DFT results

MoNi3Ag4 (R3m, No. 160); r2SCAN (remark: doubtful); volume: 15 Å³/atom
YZrN2 (R-3m, No. 166); r2SCAN; volume: 13 Å³/atom
La3YCr4O16 (P-4m2, No. 115); r2SCAN+U; volume: 15 Å³/atom
diamond (carbon), ε_biax = +1.2% in the (110) plane; LDA; volume: 6 Å³/atom [lab value: unstrained C (Fd-3m): volume = 5.67 Å³/atom (283 K, diffraction)]
Ti3MoC3N (Cm); r2SCAN; volume: 10 Å³/atom
bismuth oxysulfide (Bi2O2S) (Pnnm, No. 58); AM05; volume: 17 Å³/atom
PbGeTe4 (I422, No. 97); OFR2; volume: 30 Å³/atom
KNbTe2 (P-6m2, No. 187); PET-OMat-S (machine-learned potential); volume: 29 Å³/atom
tetragonal dimolybdenum boride, -0.5% axial strain in the [001] direction; PET-OMAD-S (machine-learned potential); volume: 12 Å³/atom [lab value: unstrained Mo2B (I4/mcm): volume = 12.15 Å³/atom (diffraction)]
B4N2PAs (P3m1, No. 156); GFN1-xTB (tight binding); volume: 9 Å³/atom
V2CuAl (P4/mmm, No. 123); rMS-RPBEl; volume: 13 Å³/atom
RbNaSe (P4/nmm, No. 129); PET-OMat-S (machine-learned potential); volume: 32 Å³/atom
Zr2N (R-3m); r2SCAN; volume: 16 Å³/atom
PdAu3Be4 (Im-3m, No. 229); r2SCAN; volume: 12 Å³/atom
Fe4ZnAl (Cmcm); r2SCAN; volume: 12 Å³/atom
Mg2MnRuN4 (I-4, No. 82); r2SCAN; volume: 12 Å³/atom
TiRuAl2 (F-43m, No. 216), under 12 GPa; HSE06; volume: 13 Å³/atom
AgMnO3 (Cmmm); r2SCAN+U; volume: 11 Å³/atom
MgCdGe (F-43m, No. 216), +0.75% axial strain in the [111] direction; LDA; volume: 21 Å³/atom
Pt2Se3Te (P3m1), -2% uniaxial strain along [1-100]; HSE06+D3(BJ); volume: 20 Å³/atom
LiLuC2O6 (R-3), +1.6% uniaxial strain along [0001]; rMS-RPBEl; volume: 11 Å³/atom
Na2AlTaO5 (Pnma, No. 62); r2SCAN; volume: 12 Å³/atom
Li5I4Br (P3m1, No. 156); r2SCAN+rVV10; volume: 31 Å³/atom
Na2Ga2Se3Te (C2, No. 5); PET-OMat-S (machine-learned potential); volume: 29 Å³/atom